First-principles data

PBEsol, harmonic gives ThTiGeO6 [Cm] (element: Th) a ratio of upper to lower edge frequency of the lowest phonon band gap (PBEsol, 1 if no gap) of 1, a PBEsol zero-point energy of 67.7 meV/atom, a PBEsol vibrational entropy S_vib at 298 K of 171.0 J/(mol K), a constant-volume heat capacity at 298 K (PBEsol, harmonic approximation) of 170.1 J/(mol K) and a phonon band centre of the Th sublattice (DFT-PBEsol) of 120 cm^-1.
PBEsol, harmonic gives triclinic RbNbBr₂Cl₄ [P-1, No. 2] (element: Rb) a ratio of upper to lower edge frequency of the lowest phonon band gap (PBEsol, 1 if no gap) of 1.5, a PBEsol zero-point energy of 24.7 meV/atom, a PBEsol vibrational entropy S_vib at 298 K of 365.6 J/(mol K), a constant-volume heat capacity at 298 K (PBEsol, harmonic approximation) of 189.6 J/(mol K) and a phonon band centre of the Rb sublattice (DFT-PBEsol) of 41 cm^-1.
PBEsol, harmonic gives rhombohedral LaOF [R-3m] a ratio of upper to lower edge frequency of the lowest phonon band gap (PBEsol, 1 if no gap) of 1, a PBEsol zero-point energy of 46.9 meV/atom and a PBEsol vibrational entropy S_vib at 298 K of 74.7 J/(mol K).
PBEsol, harmonic gives tetragonal SrOsSi [P4/nmm, No. 129] a ratio of upper to lower edge frequency of the lowest phonon band gap (PBEsol, 1 if no gap) of 1.88, a PBEsol zero-point energy of 35.5 meV/atom, a PBEsol vibrational entropy S_vib at 298 K of 99.3 J/(mol K) and a constant-volume heat capacity at 298 K (PBEsol, harmonic approximation) of 68.4 J/(mol K).
PBEsol, harmonic predicts that rhombohedral RbNbCl₆ [R-3, No. 148] (element: Rb) has a ratio of upper to lower edge frequency of the lowest phonon band gap (PBEsol, 1 if no gap) of 1.49, a PBEsol zero-point energy of 27.8 meV/atom, a PBEsol vibrational entropy S_vib at 298 K of 340.0 J/(mol K), a constant-volume heat capacity at 298 K (PBEsol, harmonic approximation) of 187.2 J/(mol K), a phonon band centre of the Rb sublattice (DFT-PBEsol) of 41 cm^-1 and a one-dimensional root mean square displacement of rubidium atoms at 298 K (PBEsol) of 0.299 Å.
PBEsol, harmonic gives hexagonal Zr₆OsBi₂ [P-62m, No. 189] (element: Os) a ratio of upper to lower edge frequency of the lowest phonon band gap (PBEsol, 1 if no gap) of 1.13, a PBEsol zero-point energy of 24.0 meV/atom, a PBEsol vibrational entropy S_vib at 298 K of 356.4 J/(mol K), a phonon band centre of the Os sublattice (DFT-PBEsol) of 86 cm^-1, an average force constant of the Os atoms from DFT-PBEsol of 113 N/m and a one-dimensional root mean square displacement of osmium atoms at 0 K (PBEsol) of 0.0386 Å.
PBEsol, harmonic gives trigonal Li₄BaAl [P-3m1, No. 164] (element: Ba) a ratio of upper to lower edge frequency of the lowest phonon band gap (PBEsol, 1 if no gap) of 1, a PBEsol zero-point energy of 40.9 meV/atom, a PBEsol vibrational entropy S_vib at 298 K of 182.4 J/(mol K), a phonon band centre of the Ba sublattice (DFT-PBEsol) of 48 cm^-1 and an average force constant of the Ba atoms from DFT-PBEsol of 22 N/m.
PBEsol, harmonic gives tetragonal NaRh₂As₂ [I4/mmm, No. 139] (element: Na) a ratio of upper to lower edge frequency of the lowest phonon band gap (PBEsol, 1 if no gap) of 1.17, a PBEsol zero-point energy of 30.1 meV/atom, a PBEsol vibrational entropy S_vib at 298 K of 177.0 J/(mol K), a phonon band centre of the Na sublattice (DFT-PBEsol) of 121 cm^-1 and an average force constant of the Na atoms from DFT-PBEsol of 21 N/m.
PBEsol, harmonic gives Ag5BiSe4 [Cmc21] a ratio of upper to lower edge frequency of the lowest phonon band gap (PBEsol, 1 if no gap) of 1, a PBEsol zero-point energy of 18.3 meV/atom and a PBEsol vibrational entropy S_vib at 298 K of 491 J/(mol K).
PBEsol, harmonic predicts that orthorhombic CsHoCdTe₃ [Cmcm, No. 63] (element: Cs) has a ratio of upper to lower edge frequency of the lowest phonon band gap (PBEsol, 1 if no gap) of 1, a PBEsol zero-point energy of 16.0 meV/atom, a PBEsol vibrational entropy S_vib at 298 K of 302.4 J/(mol K), a phonon band centre of the Cs sublattice (DFT-PBEsol) of 48 cm^-1, an average force constant of the Cs atoms from DFT-PBEsol of 20 N/m and a one-dimensional root mean square displacement of cesium atoms at 0 K (PBEsol) of 0.0537 Å.
PBEsol, harmonic predicts that rhombohedral RbAsCl₆ [R-3, No. 148] (element: Rb) has a ratio of upper to lower edge frequency of the lowest phonon band gap (PBEsol, 1 if no gap) of 1.18, a PBEsol zero-point energy of 29.4 meV/atom, a PBEsol vibrational entropy S_vib at 298 K of 321.6 J/(mol K), a constant-volume heat capacity at 298 K (PBEsol, harmonic approximation) of 187.2 J/(mol K) and a phonon band centre of the Rb sublattice (DFT-PBEsol) of 48 cm^-1.
harmonic phonons (PBEsol, with r2SCAN's Born charges) gives BaIn2Te4 [I422] (element: Ba) a ratio of upper to lower edge frequency of the lowest phonon band gap (PBEsol, 1 if no gap) of 1.08, a PBEsol zero-point energy of 17.4 meV/atom, a PBEsol vibrational entropy S_vib at 298 K of 344.4 J/(mol K), a constant-volume heat capacity at 298 K (PBEsol, harmonic approximation) of 170.8 J/(mol K) and a phonon band centre of the Ba sublattice (DFT-PBEsol) of 72 cm^-1.
PBEsol, harmonic gives TlAgI2 [I4/mcm] (element: Tl) a ratio of upper to lower edge frequency of the lowest phonon band gap (PBEsol, 1 if no gap) of 1, a PBEsol zero-point energy of 11.4 meV/atom, a PBEsol vibrational entropy S_vib at 298 K of 238.0 J/(mol K), a constant-volume heat capacity at 298 K (PBEsol, harmonic approximation) of 98.8 J/(mol K), a phonon band centre of the Tl sublattice (DFT-PBEsol) of 35 cm^-1 and a one-dimensional root mean square displacement of thallium atoms at 298 K (PBEsol) of 0.212 Å.
PBEsol, harmonic gives cubic HfAuGa [F-43m, No. 216] (element: Au) a ratio of upper to lower edge frequency of the lowest phonon band gap (PBEsol, 1 if no gap) of 1.07, a PBEsol zero-point energy of 25.5 meV/atom, a PBEsol vibrational entropy S_vib at 298 K of 112.8 J/(mol K), a phonon band centre of the Au sublattice (DFT-PBEsol) of 121 cm^-1, an average force constant of the Au atoms from DFT-PBEsol of 198 N/m and a one-dimensional root mean square displacement of gold atoms at 0 K (PBEsol) of 0.0295 Å.
PBEsol, harmonic predicts that alpha-cadmium uranate (CdUO4) has a ratio of upper to lower edge frequency of the lowest phonon band gap (PBEsol, 1 if no gap) of 1, a PBEsol zero-point energy of 55.0 meV/atom, a PBEsol vibrational entropy S_vib at 298 K of 146.4 J/(mol K) and a constant-volume heat capacity at 298 K (PBEsol, harmonic approximation) of 122.4 J/(mol K).
PBEsol, harmonic predicts that Sc2Se3 [R-3] has a ratio of upper to lower edge frequency of the lowest phonon band gap (PBEsol, 1 if no gap) of 1, a PBEsol zero-point energy of 30.0 meV/atom and a PBEsol vibrational entropy S_vib at 298 K of 171.5 J/(mol K).
PBEsol, harmonic gives cubic LiMgPtSi [F-43m, No. 216] (element: Pt) a ratio of upper to lower edge frequency of the lowest phonon band gap (PBEsol, 1 if no gap) of 1.46, a PBEsol zero-point energy of 44.8 meV/atom, a PBEsol vibrational entropy S_vib at 298 K of 110.8 J/(mol K), a phonon band centre of the Pt sublattice (DFT-PBEsol) of 81 cm^-1, an average force constant of the Pt atoms from DFT-PBEsol of 101 N/m and a one-dimensional root mean square displacement of platinum atoms at 0 K (PBEsol) of 0.0358 Å.
PBEsol, harmonic gives Tb2Ir2CuBe [C2/m] a ratio of upper to lower edge frequency of the lowest phonon band gap (PBEsol, 1 if no gap) of 1.19, a PBEsol zero-point energy of 30.1 meV/atom, a PBEsol vibrational entropy S_vib at 298 K of 217.8 J/(mol K) and a constant-volume heat capacity at 298 K (PBEsol, harmonic approximation) of 140.4 J/(mol K).
PBEsol, harmonic gives rhombohedral NaCaAgC₄ [R3m, No. 160] a ratio of upper to lower edge frequency of the lowest phonon band gap (PBEsol, 1 if no gap) of 1.08, a PBEsol zero-point energy of 72.3 meV/atom and a PBEsol vibrational entropy S_vib at 298 K of 199.5 J/(mol K).
PBEsol, harmonic gives tetragonal ZrAu₄ [I4/m, No. 87] (element: Au) a ratio of upper to lower edge frequency of the lowest phonon band gap (PBEsol, 1 if no gap) of 1.21, a PBEsol zero-point energy of 20.1 meV/atom, a PBEsol vibrational entropy S_vib at 298 K of 218.0 J/(mol K), a phonon band centre of the Au sublattice (DFT-PBEsol) of 94 cm^-1, an average force constant of the Au atoms from DFT-PBEsol of 115 N/m and a one-dimensional root mean square displacement of gold atoms at 0 K (PBEsol) of 0.0323 Å.
PBEsol, harmonic gives trigonal BaAg₂S₂ [P-3m1, No. 164] (element: Ba) a ratio of upper to lower edge frequency of the lowest phonon band gap (PBEsol, 1 if no gap) of 1.37, a PBEsol zero-point energy of 24.2 meV/atom, a PBEsol vibrational entropy S_vib at 298 K of 209.5 J/(mol K), a phonon band centre of the Ba sublattice (DFT-PBEsol) of 95 cm^-1, an average force constant of the Ba atoms from DFT-PBEsol of 84 N/m and a one-dimensional root mean square displacement of barium atoms at 0 K (PBEsol) of 0.0388 Å.
PBEsol, harmonic gives cubic ruthenium ditelluride (RuTe2) (element: Te) a ratio of upper to lower edge frequency of the lowest phonon band gap (PBEsol, 1 if no gap) of 1, a PBEsol zero-point energy of 31.1 meV/atom, a PBEsol vibrational entropy S_vib at 298 K of 97.2 J/(mol K), a phonon band centre of the Te sublattice (DFT-PBEsol) of 153 cm^-1, an average force constant of the Te atoms from DFT-PBEsol of 191 N/m and a one-dimensional root mean square displacement of tellurium atoms at 0 K (PBEsol) of 0.0311 Å. When it is measured, the standard entropy is 94.95 J/(mol K) (powder, 298.15 K, adiabatic calorimetry).
PBEsol, harmonic gives CaPtSn [Pnma] (element: Sn) a ratio of upper to lower edge frequency of the lowest phonon band gap (PBEsol, 1 if no gap) of 1, a PBEsol zero-point energy of 23.8 meV/atom, a PBEsol vibrational entropy S_vib at 298 K of 119.7 J/(mol K), a phonon band centre of the Sn sublattice (DFT-PBEsol) of 130 cm^-1, an average force constant of the Sn atoms from DFT-PBEsol of 134 N/m and a one-dimensional root mean square displacement of tin atoms at 0 K (PBEsol) of 0.0367 Å.
PBEsol, harmonic predicts that BaBeSi2O6 [P21] has a ratio of upper to lower edge frequency of the lowest phonon band gap (PBEsol, 1 if no gap) of 1.04, a PBEsol zero-point energy of 90.7 meV/atom and a PBEsol vibrational entropy S_vib at 298 K of 166 J/(mol K).